Computed values

Within DFT (r2SCAN), Na3Sc(BO3)2 in #164 is found to have a net moment of 0.00 μB/atom.

Within Boltzmann equation in PET-OMat, on a structure that the potential relaxed and DFT didn't, La2CoGaO6 in #148 (temperature: 300) is found to have a share of the lattice thermal conductivity that is tunnelling between modes at 300 K by the Boltzmann equation in a learned potential of 21 %, a share of the heat-carrying phonons' scattering that is by four-phonon collisions at 300 K by the Boltzmann equation in a learned potential of 15 % and a free path beyond which half of the heat is carried at 300 K by the Boltzmann equation in a learned potential of 3.7 nm.

calcite-type VBO3 was studied in r²SCAN+rVV10, where its largest atomic moment equals 1.59 μB, its magnetisation equals 0.53 T and its lead of parallel spins over the best other order equals 11.4 meV per magnetic atom. Experimentally, it has a net moment of 0.362 μB/atom (from static magnetisation).

A sheet of ScNbP2Br2 in Pm (1 layer) was studied in PBE+D3(BJ), where its cleavage energy equals 0.40 J/m2.

wurtzite AlN in P63mc (+3% uniaxial strain along [11-20]) was studied in DFT (PBEsol), where its volume equals 10.6 Å³/atom. When unstrained AlN (P63mc) is measured, the volume is 10.43 Å³/atom (diffraction).

ZnS in #186 (+1.6% biaxial (0001) strain at constant perpendicular cell length) was studied in DFT (r2SCAN), where its mean electron mass equals 0.19 m_e. As measured, unstrained ZnS (F-43m) has an electron mass of 0.2 m_e (infrared cyclotron resonance in pulsed fields).

LuYSb2 in #166 was studied in r²SCAN+rVV10, where its volume equals 28.6 Å³/atom.

Ba2CdTeO6 in Fm-3m was studied in DFT (PBE), where its density equals 6.69 g/cm³, its energy above competing phases equals -46 meV/atom and its cohesive energy equals 4.46 eV/atom.

Li2GeN2 in #139 was studied in PET-MAD-S 1.6 (machine-learned potential), where its shear modulus (Hill average) equals 16.50 GPa, its Young's modulus (Hill average) equals 44.17 GPa, its elastic constant C11 equals 67.89 GPa, its elastic constant C12 equals 13.77 GPa, its elastic constant C13 equals 33.37 GPa and its elastic constant C33 equals 157.8 GPa.

Within DFT (r2SCAN), Ba2NiZrO6 in Fm-3m (remark: without LO-TO splitting) is found to have a top optical phonon of 712 cm-1.

Th3Be2Si3H in #189 was studied in DFT (r2SCAN), where its phonon-limited resistivity at 300 K equals 64.5 μΩ cm.

Within DFT (PBEsol), rock-salt CaS in #225 (+1.6% biaxial (111) strain at constant perpendicular cell length) is found to have an energy relative to the unstrained cell of 4.537 meV/atom and a mean in-plane stress, positive in tension of 2.188 GPa.

ordered Cd0.5Zn0.5S0.5Se0.5 in #156 was studied in Stillinger-Weber (force field), where its shear modulus (Hill average) equals 35.09 GPa, its Young's modulus (Hill average) equals 89.99 GPa, its elastic constant C11 equals 115.8 GPa, its elastic constant C12 equals 48.40 GPa, its elastic constant C13 equals 41.56 GPa and its elastic constant C33 equals 125.1 GPa.

Within DFT (PBE), hcp Sn in #194 is found to have a calculated band gap of 0.00 eV. Experiment gives Sn (α (gray tin), Fd-3m) a band gap of 0.0 eV (zero-gap).

Within DFT (PBEsol), epsilon-TiH2 in I4/mmm is found to have a density of states within about 0.2 eV of the Fermi level of 0.381 states/eV per atom, a shear modulus (Hill average) of 25.81 GPa, a Young's modulus (Hill average) of 73.24 GPa, an elastic constant C11 of 235.7 GPa, an elastic constant C12 of 110.9 GPa and an elastic constant C13 of 126.6 GPa.

NaCl-type BaS was studied in DFT (PBE), where its volume equals 33.2 Å³/atom. Experimentally, it has a volume of 32.58 Å³/atom (diffraction).